Task: estimate the optB88-vdW result for D024 ZrPd3 (space group P63/mmc).
Answer: formation energy -0.85 eV/atom
As measured, it has a formation enthalpy of -338 kJ/mol.

Task: estimate the DFT (r2SCAN) result for Ba2TiSnO6 (space group Fm-3m).
Answer: rms vibrational amplitude of barium along a single axis at T = 298 K 0.071 Å, rms vibrational amplitude of titanium along a single axis at T = 298 K 0.061 Å, rms vibrational amplitude of tin along a single axis at T = 298 K 0.050 Å and rms vibrational amplitude of oxygen along a single axis at T = 298 K 0.078 Å

Task: estimate the hybrid DFT (HSE06) result for the AlInAs₂(001) (P-4m2) [zincblende (100)]/cadmium tin phosphide (100) (I-42d) heterojunction, lattice match 3 (remark: not checked against measurements).
Answer: valence band step from the substrate to the film 0.18 eV and conduction band step from the substrate to the film 0.39 eV

Task: estimate the DFT (r2SCAN) result for monoclinic NbGaO₄ (space group C2/m, #12).
Answer: κ_lat along the a axis at 300 K from the phonon Boltzmann equation in r2SCAN 7.66 W/m-K, κ_lat,b (300 K, BTE, r2SCAN) 11.04 W/m-K, lattice thermal conductivity along the c axis at 300 K (BTE, r2SCAN) 8.74 W/m-K, mean free path above which phonons carry half of the heat at 300 K (Boltzmann transport, r²SCAN) 55.0 nm, r2SCAN-BTE orientationally averaged lattice thermal conductivity at 300 K in the isotopically pure limit 9.24 W/m-K and Γ_4ph/Γ_total of heat-carrying phonons at 300 K (r2SCAN, BTE) 5.8 %

Task: estimate the DFT (r2SCAN) result for monoclinic Zr₈C₃N₂ (space group C2/m, #12).
Answer: shear modulus of elasticity 97 GPa and Young modulus 243 GPa

Q: What does DFT (r2SCAN) give for tetragonal Mn₂Sr₂OSe₂F₂ (space group I4/mmm, #139)?
A: The vibrational free energy at 50 K is 33 meV per atom, the vibrational free energy at 100 K is 30 meV per atom, the vibrational free energy at 200 K is 11 meV per atom, the vibrational free energy at 298 K is -18 meV per atom, the vibrational free energy at 600 K is -150 meV per atom and the vibrational free energy at 1000 K is -385 meV per atom.

Q: What does r2SCAN+rVV10 give for monoclinic RuRb₂Cl₂F₄ (space group C2/m, #12)?
A: The mean atomic volume is 20.3 Å^3/atom.

Q: What does DFT (r2SCAN) give for La5In (space group Cmmm)?
A: The La 5d orbital occupancy per atom is 2.3, the barycentre of the filled part of the La 5d band referenced to the Fermi energy is -0.93 eV, the La 4f orbital occupancy per atom is 0.1, the barycentre of the filled part of the La 4f band referenced to the Fermi energy is -0.61 eV, the In 5s orbital occupancy per atom is 1.2 and the barycentre of the filled part of the In 5s band referenced to the Fermi energy is -5.20 eV.